Within DFT-HSE06, Co4NiPtGa6 [I4/mmm] (at 15 GPa) is found to have a calculated Eg of 0.0 eV.
Within r2SCAN+D4, tetragonal Cu3AuAs [P4/nmm] is found to have a calculated Eg of 0.0 eV.
Within GW (G₀W₀@HSE06), alpha-magnesium sulphate is found to have a calculated Eg of 9.7 eV.
orthorhombic Ga2NSb [Pmc21] (under 8 GPa pressure) was studied in DFT-HSE06, where its calculated Eg equals 0.0 eV.
Within GW (G₀W₀@HSE06), AgCrTe2 [R3m] is found to have a calculated Eg of 0.8 eV.
Within DD-RSH-CAM, rhombohedral KMg4Sb3 [R-3m] is found to have a calculated Eg of 1.3 eV.
orthorhombic ordered Mg0.5Zn0.5S [Pca21] was studied in r2SCANh, where its calculated Eg equals 4.1 eV.
half-Heusler yttrium platinum antimonide was studied in DFT-r2SCAN, where its calculated Eg equals 0.5 eV. In the lab, YPtSb (F-43m) shows a band gap of 0.16 eV (high-temperature resistivity).
Within DFT-HSE06, orthorhombic Cs2Li3FeO4 [Ibam] is found to have a calculated Eg of 3.9 eV.
Mo2SiP [Imm2] was studied in DFT-r2SCAN, where its calculated Eg equals 0.0 eV.
rhombohedral LaSc2N [R-3m] was studied in DFT-HSE06, where its calculated Eg equals 0.0 eV.
Within DFT-HSE06, tetragonal Ba3SnTe4 [P4/mmm] is found to have a calculated Eg of 1.4 eV.
Within DFT-HSE06, triclinic Tl2PbCrCl6 [P-1] is found to have a calculated Eg of 2.8 eV.
Within PBE0, monoclinic potassium wolframate [C2/m] is found to have a calculated Eg of 6.9 eV.
monoclinic Rb4Zr3Te16 [C2/c] was studied in DFT-HSE06, where its calculated Eg equals 1.5 eV.
Within DD-r2SCANH with spin-orbit coupling, tetragonal Pb4MgSeS4 [I4/m] is found to have a calculated Eg of 1.2 eV.
Within DFT-HSE06, monoclinic Cd4MgZnSe5Te [Cm] is found to have a calculated Eg of 1.7 eV.
orthorhombic magnesium orthovanadate [Cmce] was studied in GW (G₀W₀@r2SCAN), where its calculated Eg equals 5.9 eV. In experiments on Mg3V2O8 (Cmce), the optical gap is 3.85 eV (fundamental absorption boundary, optical absorption).
rhombohedral RbNa2UBr6 [R3] was studied in DFT-HSE06, where its calculated Eg equals 3.1 eV.
ZrHf3Si3Ge [Pm] was studied in revTPSS, where its calculated Eg equals 0.0 eV.
orthorhombic CrFeSi [Cmmm] was studied in DFT-r2SCAN, where its calculated Eg equals 0.0 eV.
Within DFT-HSE06, monoclinic ordered In0.125Ga0.875N [Cm] is found to have a calculated Eg of 2.7 eV.
Within HSE12s+SOC, the tetragonal YNi2Cu4(101) surface [I4/mmm] (film 3.8 angstroms in thickness) is found to have a calculated Eg of 0.0 eV.
monoclinic Cs2K2RuO4 [C2/m] was studied in DFT-HSE06, where its calculated Eg equals 2.0 eV.
Within DFT-PBEsol, SnGeSe2 [R-3m] (+3% uniaxial strain along [11-20]) is found to have a calculated Eg of 0.0 eV.
Mg4CdSe5 [P3m1] was studied in DFT-HSE06, where its calculated Eg equals 2.6 eV.
Within DFT-r2SCAN, Sc2AuS [Cmcm] is found to have a calculated Eg of 0.0 eV.
Within DFT-HSE06, K3NbSe2Te2 [Fmm2] is found to have a calculated Eg of 2.0 eV.
Within DFT-HSE06, ThZrGe2NbN7 [Cmm2] is found to have a calculated Eg of 3.1 eV.
Within DFT-HSE06, rhombohedral Ba6Co2ON6 [R-3] is found to have a calculated Eg of 0.0 eV.
Within DFT-HSE06, tetragonal CaCuN [P4/mmm] is found to have a calculated Eg of 0.4 eV.
monoclinic Y3CuO6 [P2/m] was studied in DFT-PBEsol (remark: doubtful: two programs disagree under PBEsol), where its calculated Eg equals 0.8 eV.